Computed values

At the GW (G0W0@PBE) level, tetragonal KLiSe (space group P4/nmm, no. 129) (uniaxial strain ε = -0.8% along [100]) shows a calculated E_g (direct) of 4.263 eV. According to r²SCAN, rhombohedral HfSiC2 (space group R3m, no. 160) (cell parameters taken from TiSiC2) has a calculated E_g (direct) of 1.536 eV. According to HSE, cubic IrAsSe (space group P2_13, no. 198) has a calculated E_g (direct) of 2.568 eV. According to HSE06@PBE, orthorhombic InAl2PAs2 (space group Imm2, no. 44) (+1.2% equibiaxial strain in (010)) has a calculated E_g (direct) of 1.863 eV. According to GGA-PBEsol, tetragonal ordered W0.75Mo0.25O3 (space group P4mm, no. 99) (-0.75% equibiaxial strain in (001)) has a calculated E_g (direct) of 0.155 eV. According to MS2, half-Heusler LiMgAs (at 10 GPa) has a calculated E_g (direct) of 3.201 eV. At the GGA-PBEsol level, InGaN2 (space group R3m) shows a calculated E_g (direct) of 0.189 eV. Experimentally, In0.5Ga0.5N (alloy, wurtzite, P63mc) has a band gap of 1.75 eV (film, 295 K, optical absorption). At the LDA level, rhombohedral strontium hafnate (SrHfO3) (space group R3m, no. 160) shows a calculated E_g (direct) of 4.021 eV. As measured, SrHfO3 (Pnma) has a band gap of 6.1 eV (film, spectroscopic ellipsometry). At the GGA-PBE level, monoclinic MgZn2O3 (space group Cm, no. 8) (ordered Cm structure with 50% unlike-atom pairs) shows a calculated E_g (direct) of 1.516 eV. Measurements on MgZn2O3 (alloy, P63mc) find a band gap of 3.99 eV (film, optical transmission). According to HSE06@PBE, a (11-20) slab of w-boron nitride (space group P6_3mc, no. 186) (11.5 Å slab) has a calculated E_g (direct) of 5.776 eV. Experimentally, BN (hexagonal (h-BN), P63/mmc) has a smallest direct gap of 6.45 eV (film, doped, 300 K, photocurrent excitation spectroscopy). According to rSCAN, trigonal BAl2P2As (space group P3m1, no. 156) has a calculated E_g (direct) of 1.490 eV. At the GW (G0W0@PBEsol) level, B1 sodium fluoride (at 4.5 GPa) shows a calculated E_g (direct) of 11.14 eV. In the lab, NaF (Fm-3m) at ambient pressure shows an optical gap of 10.6 eV (lowest absorption peak). According to GW (G0W0@PBE), monoclinic Li2AsPS6 (space group Cm, no. 8) (+1% equibiaxial strain in (100)) has a calculated E_g (direct) of 3.241 eV. According to HSE, tetragonal ordered Hf0.5Ti0.5O2 (space group P-4m2, no. 115) has a calculated E_g (direct) of 3.985 eV. At the LDA level, B1 lead telluride shows a calculated E_g (direct) of 0.530 eV. When PbTe (Fm-3m) is measured, the smallest direct gap is 0.32 eV (rocksalt, 300 K). At the B3PW91 level, zinc-blende GaSb (space group F-43m) (at 3 GPa) shows a calculated E_g (direct) of 1.477 eV. When GaSb (cubic, F-43m) at ambient pressure is measured, the band gap is 0.72 eV (300 K). At the HSEsol level, a (11-20) slab of trigonal InGaAlAs3 (space group P3m1, no. 156) (10.3 Å slab) shows a calculated E_g (direct) of 1.752 eV. At the HSE06@PBE level, alpha-quartz silica (space group P3_121, no. 152) (-1% equibiaxial strain in (0001)) shows a calculated E_g (direct) of 8.011 eV. In experiments on unstrained SiO2 (P42/mnm), the optical gap is 8.75 eV (single crystal, 290 K, optical absorption threshold). At the HSE06@PBE level, B1 barium telluride (-2% equibiaxial strain in (110)) shows a calculated E_g (direct) of 2.464 eV. At the GGA-PBE level, tetragonal ordered Mg0.5Zn0.5Te (space group P-4m2, no. 115) shows a calculated E_g (direct) of 1.627 eV. According to LDA, a (100) slab of matlockite PbFCl (6.1 Å slab) has a calculated E_g (direct) of 3.351 eV. Experimentally, bulk PbFCl (P4/nmm) has a band gap of 5.2 eV (single crystal, reflection spectroscopy). At the optB88-vdW+U level, rhombohedral ordered Mg0.5Zn0.5GeO3 (space group R3, no. 146) (cell parameters taken from MgZnSn2O6) shows a calculated E_g (direct) of 1.892 eV. At the GGA-PBE level, 2H-zinc sulfide shows a calculated E_g (direct) of 2.311 eV. As measured, it has a band gap of 3.91 eV (2H, 2 K, gap at Gamma). At the WC level, trigonal ScAgS2 (space group P3m1, no. 156) shows a calculated E_g (direct) of 1.780 eV. According to GGA-PBEsol, Zn2SSe (space group P3m1) (-0.5% biaxial strain in the (0001) plane) has a calculated E_g (direct) of 1.468 eV. According to HSE06@PBE, an atomically thin sheet of monoclinic BiSb3Se2Te4 (space group Cm, no. 8) (2 layers thick) has a calculated E_g (direct) of 0.705 eV. At the HSE06@PBE level, beta-sodium azide shows a calculated E_g (direct) of 5.772 eV. According to r²SCAN, monoclinic Cs2SnSe3 (space group C2/m, no. 12) has a calculated E_g (direct) of 2.241 eV. According to HSE06@PBE, gallium nitride (GaN) (-2.25% (0001) biaxial strain, out-of-plane dimension fixed) has a calculated E_g (direct) of 3.475 eV. In the lab, unstrained GaN (hexagonal, P63mc) shows a band gap of 3.4 eV. At the HSE06@PBE level, Rb6GaAlO6 (space group Cm) (-3.6% biaxial strain in the (001) plane) shows a calculated E_g (direct) of 4.136 eV. According to PBE+D3(BJ), AgAlTe2 (space group I-42d) has a calculated E_g (direct) of 1.354 eV. Experiment gives AgAlTe2 (I-42d) a band gap of 2.27 eV. At the revPBE level, a (111) slab of cuprite-type silver oxide (5.4 Å slab) shows a calculated E_g (direct) of 0.707 eV. Measurements on bulk Ag2O (Pn-3m) find a band gap of 1.4 eV (direct, approximate).